crystal	space group	functional	remark	result	expt.
lead cadmium hafnium oxide (PbCd₂HfO₆)	R3	HSE06	-	calculated least direct gap 2.78 eV; calculated band gap with spin-orbit coupling 2.79 eV; calculated least direct gap with spin-orbit coupling 2.79 eV	-
InSiS₃	R3̄	HSE06+D3	-	calculated least direct gap 2.95 eV; density 3.84 g/cm³; energy above competing phases -1 meV/atom	-
Be₂Te₇Cl₆	Pnnm	HSE06	-	calculated least direct gap 2.14 eV; calculated band gap with spin-orbit coupling 1.59 eV; calculated least direct gap with spin-orbit coupling 1.97 eV	-
PaCs₂SeI₅	I4mm	HSE06	-	calculated least direct gap 2.67 eV; calculated band gap with spin-orbit coupling 2.29 eV; calculated least direct gap with spin-orbit coupling 2.39 eV	-
Sr2ScRhO6	Fm-3m	HSE06	-	calculated least direct gap 0.10 eV	-
NbSbO₅	P2₁/c	HSE06	-	calculated least direct gap 4.36 eV; calculated band gap with spin-orbit coupling 4.36 eV; density 5.90 g/cm³; energy above competing phases -18 meV/atom	-
Ca3BCNCl2	Pnma	r2SCAN	-	calculated least direct gap 2.44 eV	-
BiSiTe3	R-3	HSE06	-	calculated least direct gap 1.24 eV	band gap = 0.25 eV (infrared absorption edge)
barium bismuth oxide (Ba₅Bi₂O₂)	C2/m	HSE06	-	calculated least direct gap 1.51 eV	-
sodium bismuth copper fluoride (Na₂BiCuF₈)	P1̄	r2SCAN	-	calculated least direct gap 0.46 eV; calculated band gap with spin-orbit coupling 0.27 eV	-
GaCuGeP₃	Pmna	r²SCAN+rVV10	-	calculated least direct gap 0.76 eV	-
alpha-VAg₃O₄	-	HSE06	-	calculated least direct gap 2.45 eV; calculated band gap with spin-orbit coupling 2.04 eV	-
sodium thallium iodide (NaTlI₂)	R3̄m	HSE06	-	calculated least direct gap 3.46 eV; calculated band gap with spin-orbit coupling 2.99 eV; calculated least direct gap with spin-orbit coupling 3.12 eV	-
AgVBr6	R-3	r²SCAN+rVV10	-	calculated least direct gap 0.37 eV	-
potassium zinc arsenide (KZnAs)	P6₃/mmc	HSE06	-	calculated least direct gap 1.16 eV; calculated band gap with spin-orbit coupling 1.06 eV	-
C₁₂H₁₁N₃OS	P1̄	HSE06	-	calculated least direct gap 2.95 eV; calculated band gap with spin-orbit coupling 2.76 eV	-
C₂₂H₃₆CdN₆O₁₀S₄	P1̄	HSE06	-	calculated least direct gap 3.75 eV; calculated band gap with spin-orbit coupling 3.70 eV	-
barium lutetium oxide (BaLu₂O₄)	Pnma	r2SCAN	-	calculated least direct gap 3.54 eV	-
RbSmCdSe3	Cmcm	HSE06	4f levels left out	calculated least direct gap 2.93 eV	-
As₂Te₂Se	R3̄m	HSE06	-	calculated least direct gap 0.90 eV; calculated band gap with spin-orbit coupling 0.63 eV	As2Te2Se (amorphous): optical gap = 1.2 eV (absorption gap extrapolated to 0 K)
In₂TeSe	Cm	HSE06	-	calculated least direct gap 1.01 eV	-
double perovskite InBa₂SbO₆	-	HSE06	-	calculated least direct gap 2.62 eV; calculated band gap with spin-orbit coupling 2.62 eV; calculated least direct gap with spin-orbit coupling 2.62 eV	-
NaGe₂VO₆	C2/c	HSE06	-	calculated least direct gap 3.36 eV	-
chromium thorium sulfide (CrThS₃)	Pnma	HSE06	-	calculated least direct gap 2.17 eV; calculated band gap with spin-orbit coupling 2.00 eV	-
CoPO₄	I4̄	HSE06	-	calculated least direct gap 3.22 eV	-
Al5Sb3Te3	Pmm2	HSE06	-	calculated least direct gap 1.57 eV; calculated band gap with spin-orbit coupling 1.43 eV; calculated least direct gap with spin-orbit coupling 1.50 eV	-
cesium sodium zinc oxide (Cs₂Na₄Zn₂O₅)	P4₂/mnm	HSE06	-	calculated least direct gap 3.08 eV	-
ruthenium carbide (RuC)	F4̄3m	HSE06	-	calculated least direct gap 1.78 eV; calculated band gap with spin-orbit coupling 1.28 eV; density 8.23 g/cm³; energy above competing phases 373 meV/atom	-
AgCs₂GeCl₅	Cmc2₁	r²SCAN+rVV10	-	calculated least direct gap 2.41 eV	-
ruthenium silicide (RuSi₂)	Cmce	r²SCANh	-	calculated least direct gap 1.24 eV; calculated band gap with spin-orbit coupling 1.25 eV; density 6.31 g/cm³; energy above competing phases -49 meV/atom	-
Cu₂NdLaO₂S₂	P4mm	HSE06	4f levels left out	calculated least direct gap 2.87 eV	-
Pb₂SO₄F₂	C2/c	GW (G₀W₀@r²SCAN)	-	calculated least direct gap 6.29 eV; quasiparticle weight at valence top 0.80; quasiparticle weight at conduction bottom 0.85; calculated band gap with spin-orbit coupling 5.67 eV; calculated least direct gap with spin-orbit coupling 5.80 eV	-